- (001) LiNb<sub>3</sub>O<sub>8</sub> surface in P2<sub>1</sub>/c, top layer O, then O, from the bulk band edges: HSE surface ionization energy 9.8 eV
- Cs<sub>12</sub>Cu<sub>5</sub>V<sub>6</sub>O<sub>24</sub> in C2/m: r²SCAN+U (remark: the magnetic order is undecided) largest atomic moment 0.61 μB, magnetisation 0.01 T, lead of parallel spins over the best other order 0.0 meV per magnetic atom
- Li<sub>4</sub>RhGeO<sub>6</sub> in C2: r²SCAN mean Bader basin volume (Li) 2.9 Å³, mean Bader basin volume (Rh) 10.7 Å³, mean Bader basin volume (Ge) 6.1 Å³, mean Bader basin volume (O) 12.7 Å³
- CaLa<sub>2</sub>Rh<sub>4</sub>Sn<sub>3</sub> in P-4m2: r²SCAN mean Bader charge (Ca) 1.24 e, mean Bader charge (La) 1.57 e, mean Bader charge (Rh) -1.08 e, mean Bader charge (Sn) -0.02 e
- RbIBr<sub>2</sub> in P6<sub>3</sub>/mmc: rev-vdW-DF2 hole mass (harmonic mean over directions) 1.974 m_e, elastic constant C11 8.18 GPa, elastic constant C12 6.98 GPa, elastic constant C13 8.84 GPa, elastic constant C33 17.64 GPa
- MnCu<sub>6</sub>Au<sub>12</sub> in R-3: r²SCAN volume 16 Å³/atom
- YCoNi in Imma: r²SCAN mean Bader basin volume (Y) 14.6 Å³, mean Bader basin volume (Co) 15.6 Å³, mean Bader basin volume (Ni) 15.9 Å³
- Ruddlesden–Popper Nd<sub>2</sub>Ti<sub>2</sub>O<sub>5</sub>S<sub>2</sub>: r²SCAN mean on site force constant (Nd) 200 N/m, mean on site force constant (Ti) 316 N/m, mean on site force constant (O) 176 N/m, mean on site force constant (S) 128 N/m
- Ag<sub>2</sub>IrO<sub>5</sub> in C2/c: r²SCAN unscreened plasma energy of free electrons 2.56 eV, least unscreened plasma energy over polarisations 1.02 eV, plasmonic quality −ε1/ε2 at 633 nm 0.68, sunlight absorbed by an opaque piece 42 %, daylight through a 10 nm film 51 %, width of hyperbolic range 0.00 eV
- BiTeF in P3m1, uniaxial strain ∥ [11-20]: -0.8%: LDA (remark: doubtful: it relaxed to a cell whose proportions differ from the given one's by over 8%; without LO-TO splitting) highest zone-center phonon frequency 193 cm-1
- ZnTlInSnP<sub>4</sub> in I-4: SOGGA11 formation energy -0.1 eV/atom
- (20-21) CaZn<sub>2</sub>As<sub>2</sub> surface in P-3m1: r²SCAN surface energy 0.7 J/m2
- YFe<sub>2</sub>Ga<sub>3</sub> in Cmcm: r²SCAN mean Bader basin volume (Y) 17.1 Å³, mean Bader basin volume (Fe) 14.7 Å³, mean Bader basin volume (Ga) 17.8 Å³
- I-42d CuAlTe<sub>2</sub>(001)/P-4m2 InGaAs<sub>2</sub>(001) [zincblende (100)] heterojunction, coincidence cell 4: r²SCAN+rVV10 with dielectric-dependent hybrid r²SCAN band edges (remark: not checked against measurements) valence offset (film less substrate) 0.21 eV, conduction offset (film less substrate) 1.85 eV
- TaW<sub>2</sub>Mo<sub>5</sub> in I4/mmm: MS1 density of states within about 0.4 eV of the Fermi level 0.459 states/eV per atom
- Sc6Al2N in Fm-3m: r²SCAN mean Bader charge (Sc) 1.27 e, mean Bader charge (Al) -2.37 e, mean Bader charge (N) -2.13 e
- C4H12O3P2 in C2/c: r²SCAN+rVV10 highest phonon frequency 3162 cm-1, mean phonon frequency 1163 cm-1, Debye temperature of the mean phonon frequency 2231 K, widest phonon gap 1540 cm-1, zero point energy 216.3 meV/atom, isochoric specific heat at 298 K 1.25 J/(g K)
- wurtzite SiC: r²SCAN elastic constant (C11) 534 GPa, elastic constant (C12) 107 GPa, elastic constant (C13) 49.4 GPa, elastic constant (C33) 575 GPa, elastic constant (C44) 165 GPa
- Sb2OS2 in P4/nmm: r²SCAN+D4 onset of strong absorption (10 per μm) 0.748 eV, reflectance at 589 nm 51.77 %, refractive index at 589 nm 3.242, extinction coefficient at 589 nm 2.983, refractive index at 193 nm 1.188, extinction coefficient at 193 nm 2.301; vs lab value: Sb2OS2 (kermesite, P-1): refractive index 2.75 (at 589 nm, anisotropic crystal)
- RuGa<sub>3</sub> in P4<sub>2</sub>/mnm, at a temperature of 300 K: r²SCAN lattice thermal conductivity 5.9 W/(m K), isotopically pure lattice thermal conductivity 6.0 W/(m K), lattice thermal conductivity in 100 nm grains 3.6 W/(m K), lattice thermal diffusivity 2.6 mm²/s, isochoric heat capacity 2.21 MJ/(m³ K), heat capacity weighted anharmonic linewidth percent of frequency 1.2; vs lab value: thermal conductivity 7 W/(m K) (300 K, less the electrons' part, lattice part)
- KNb(PO<sub>4</sub>)<sub>2</sub> in C2/c: r²SCAN (remark: without LO-TO splitting) highest zone-center phonon frequency 1283 cm-1
- Hf3O3N2 in Cmc21, electrons: r²SCAN with spin–orbit coupling highest power factor over relaxation time (300 K) 19 ×10¹⁰ W/(m K² s), highest power factor over relaxation time (600 K) 41 ×10¹⁰ W/(m K² s), highest power factor over relaxation time (900 K) 55 ×10¹⁰ W/(m K² s)
- Cu<sub>2</sub>Bi<sub>2</sub>O<sub>2</sub>SSe in P4mm, uniaxial strain ∥ [001]: -1.2%: rVV10 volume 17 Å³/atom
- Pb2TeSe in R-3m: r²SCAN+rVV10 energy above hull 8 meV/atom, cohesive energy 3.42 eV/atom, density 8.20 g/cm³, formation energy with spin-orbit coupling -0.472 eV/atom
- ZrRh<sub>4</sub>Al<sub>3</sub> in R-3m: r²SCAN states at the Fermi level per eV per atom of its element (Zr 4d) 0.48, states at the Fermi level per eV per atom of its element (Rh 4d) 0.51, states at the Fermi level per eV per atom of its element (Al 3p) 0.22
- (100) FeN<sub>2</sub> surface in Pnnm, top layer N, then Fe: r²SCAN tensile surface stress averaged over directions -0.7 N/m
- Na<sub>5</sub>H<sub>29</sub>I<sub>2</sub>O<sub>24</sub> in P-1: r²SCAN+rVV10 electron mass (at 2° from c) 1.1 m_e, electron mass (normal to the ac plane) 1.6 m_e, electron mass (at 9° from a) 2.2 m_e
- Sr<sub>2</sub>AgSb in Amm2: r²SCAN+rVV10 colour CIELAB (L*) 66, colour CIELAB (a*) 10, colour CIELAB (b*) -1, colour CIELAB (C*) 10
- Y2AgGa2 in P4/mbm: r²SCAN permittivity at 633 nm (ε1) -4.1, permittivity at 633 nm (ε2) 14
- MgZrCo in Cmcm: GGA-PBEsol (remark: without LO-TO splitting) highest zone-center phonon frequency 279 cm-1
- Co5Ni in P-62m: r²SCAN computed band gap 0.0 eV
- BaFeP<sub>2</sub>O<sub>7</sub> in P2<sub>1</sub>/c: r²SCAN+U energy above hull 0.0 meV/atom, density 4.03 g/cm³